DFT results

When Ca2Pd5Sb2 [#123] is calculated with DFT (r2SCAN), the V/N is 20.5 Å³ per atom.
We ran r2SCAN+rVV10 on C9H6OS [Pc] and found that its electron effective mass is 6.00 mₑ.
We ran r2SCAN+U on CaTiSn(PO4)3 [#161] and found that its phosphorus 3p occupation number per atom is 1.0, its P 3p-band center vs. VBM (occupied states) is -7.65 eV, its oxygen 2p occupation number per atom is 5.0 and its O 2p-band center vs. VBM (occupied states) is -5.37 eV.
We ran r2SCAN+U on LaAgCu2F8 [#82] and found that its energy above the convex hull is 93 meV/atom and its D_calc is 5.22 g/cm³.
We ran DD-r2SCANH with spin-orbit coupling on BiSbS3 [#12] and found that its DD-r²SCANH Eg(min. direct) − Eg(fundamental) is 0.20 eV.
We ran r2SCAN+U on Mn3SnO8 [#186] and found that its electron effective mass for density of states calculations is 2.4 mₑ, its CB effective density of states at 300 K is 9.1e+19 cm⁻³, its gap to the next-higher conduction band in the same spin channel is 0.04 eV, its separation between the spin-up and spin-down conduction band minima is 0.53 eV, its hole effective mass mp* is 7.2 mₑ and its hole DOS effective mass is 7.2 mₑ.
We ran DFT (r2SCAN) on CuSc3SiS7 [#148] and found that its V/N is 20.7 Å³ per atom.
When the (011) surface of Hg3V2O6 [P-1] is calculated with DFT (r2SCAN), the surface IP is 7.12 eV.
When Be2GeO4 [#122] (temperature: 300) is calculated with DFT (r2SCAN), the r2SCAN BTE lattice thermal conductivity along c at 300 K is 48.53 W/(m K) and the r2SCAN gain in phonon thermal conductivity at 300 K with all elements monoisotopic is 8.4 %.
We ran r2SCAN+SOC on InGaAl2Sb4 [#82] and found that its calculated band gap is 0.74 eV.
In the lab, CuAlS2 (I-42d) shows a highest zone-centre phonon of 446 cm⁻¹ (single crystal, 300 K, Raman scattering). When chalcopyrite CuAlS2 is calculated with DFT (LDA), the frequency shift per unit pressure of the highest Gamma-point phonon is 6.57 cm⁻¹ per GPa, the Gruneisen parameter of the highest-frequency Gamma-point phonon is 1.45, the pressure coefficient of the highest-frequency Raman mode is 6.57 cm⁻¹ per GPa, the lowest mode Grüneisen parameter among Γ-point phonons above 50 cm⁻¹ is -1.01, the bulk modulus from hydrostatic compression is 99 GPa and the highest zone-centre vibrational wavenumber excluding the longitudinal-optical (LO) shift is 446 cm⁻¹.
We ran PBEsol+SOC on NiPo [P63/mmc] and found that its superconducting energy gap is 0.052 meV, its London magnetic penetration depth is 49 nm, its ξ is 1400 nm, its γ (with electron-phonon mass enhancement) is 4.9 mJ/(K² mol of formula units), its spin-summed density of states at the Fermi energy is 0.73 per eV per atom and its unscreened plasma frequency is 4.8 eV.
When HfTi3Al3 [P63/m] is calculated with DFT (r2SCAN), the bare Drude plasma energy is 1.95 eV, the lowest principal unscreened plasma frequency is 1.67 eV, the lowest plasmon energy is 16.61 eV, the solar absorptance at zero transmittance is 43 %, the visible light transmission (VLT) through a 10 nm film is 20 % and the spectral width of the indefinite-permittivity range is 0.00 eV.
We ran DFT (r2SCAN) on YSc2Cu2Ga2 [#166] and found that its Im ε_inter at ħω = 0.5 eV is 13, its Im ε_inter at ħω = 0.75 eV is 26, its Im ε_inter at ħω = 1 eV is 44, its Im ε_inter at ħω = 1.25 eV is 35, its Im ε_inter at ħω = 1.5 eV is 29 and its Im ε_inter at ħω = 2 eV is 17.
We ran r2SCAN+U on a (11-1)-oriented Cu2NiSiO5 surface [#12] (terminated by Cu over Cu and O, from the bulk band edges) and found that its surface electron affinity χ is 4.41 eV.
We ran DFT (r2SCAN) on BaNiIrCu [#160] and found that its principal component of the electric field gradient at the barium site is -18.5 ×10²¹ V/m², its EFG asymmetry parameter η at the Ba site is 0.00, its unsigned quadrupole coupling constant (QCC) of Ba is 106 MHz, its highest zero-field quadrupole resonance frequency of the Ba nuclei is 52.8 MHz, its principal component of the electric field gradient at the nickel site is -7.67 ×10²¹ V/m² and its EFG asymmetry parameter η at the Ni site is 0.00.
When an iron atom occupying a gallium lattice site (FeGa) in ZnInGaO4 [#160] (in the growth that favours it most) is calculated with r2SCAN with HSE06 band edges, the formation energy for EF in the middle of the band gap is 0.09 eV.
We ran r2SCAN with HSE06 band edges on Au3In on a 3C-SiC(001) substrate (remark: this method failed its lab check) and found that its n-type Schottky barrier height is 0.17 eV and its p-type Schottky barrier height is 2.05 eV.
We ran DFT (r2SCAN) on a random alloy of ScS0.5P0.5 [Fm-3m] and found that its heat of mixing is -59.4 meV/atom, its regular-solution interaction parameter is -0.475 eV per shared site, its D_calc is 3.48 g/cm³ and its excess volume relative to Vegard's law is 0.2 %.
We ran r2SCAN+rVV10 with HSE06 band edges on CaSe(100) (Fm-3m) with an Ag2BaGeS4(001) (I-42m) overlayer and found that its valence-band offset (Ag2BaGeS4 minus CaSe) is 0.208 eV and its conduction-band offset (Ag2BaGeS4 minus CaSe) is -1.01 eV.
When Ba2MoO5 [#33] is calculated with DFT (r2SCAN), the barium 5p occupation number per atom is 5.9, the Ba 5p-band center vs. VBM (occupied states) is -10.61 eV, the molybdenum 4d occupation number per atom is 3.4, the Mo 4d-band center vs. VBM (occupied states) is -4.00 eV, the oxygen 2p occupation number per atom is 5.0 and the O 2p-band center vs. VBM (occupied states) is -2.00 eV.
We ran hybrid DFT (HSE06) on RbSrGe2 [Cmcm] and found that its calculated band gap is 0.00 eV.
When Cu2Zn3(AsO4)4 [#1] is calculated with r2SCAN shifted to the HSE06 gap, the zero-frequency electronic refractive index is 2.11, the high-frequency dielectric constant is 4.45, the n(589 nm) is 2.56, the birefringence Δn at long wavelengths is 0.555, the birefringence value (Δn) at λ = 589 nm is 1.255 and the photon energy at which the direct absorption coefficient reaches 1 μm⁻¹ is 2.13 eV.
We ran r2SCAN+rVV10 on CaHg2Br6 [#15] and found that its mercury 5d occupation number per atom is 10, its Hg 5d-band center vs. VBM (occupied states) is -5.64 eV, its bromine 4p occupation number per atom is 5.6 and its Br 4p-band center vs. VBM (occupied states) is -1.44 eV.
When BaRh2Ge2 [#139] is calculated with DFT-PBEsol, the total magnetic moment per atom is 0.00 Bohr magnetons per atom.
When Rb2Cr2US6 [C2/m] is calculated with r2SCAN+rVV10, the calculated direct band gap is 0.34 eV and the calculated Eg^SOC is 0.21 eV.
We ran r2SCAN+rVV10 on C13H15BrNO5Re [P-1] and found that its energy above the convex hull is 204 meV/atom, its cohesive energy per atom is 4.90 eV per atom, its D_calc is 2.34 g/cm³ and its formation energy with SOC is -0.351 eV per atom.
When half-Heusler ScNiSb is calculated with DFT (r2SCAN), the D_calc is 6.67 g/cm³, the energy relative to the most stable decomposition products is -238 meV/atom and the cohesive energy per atom is 4.71 eV per atom.
We ran hybrid DFT (HSE06) on PaNBr [#166] and found that its calculated band gap is 0.76 eV.
When Mn2Cu [#71] is calculated with DFT (r2SCAN), the total magnetic moment per atom is 0.00 Bohr magnetons per atom.
Measurements on ZrPd3 (P63/mmc) find a formation enthalpy of -337.6 kJ/mol (powder, direct synthesis calorimetry). When D024 ZrPd3 is calculated with DFT-PBEsol, the heat of formation is -0.87 eV per atom.
We ran DFT (r2SCAN) on RhSbS3 [#62] and found that its heat of formation is -0.48 eV per atom.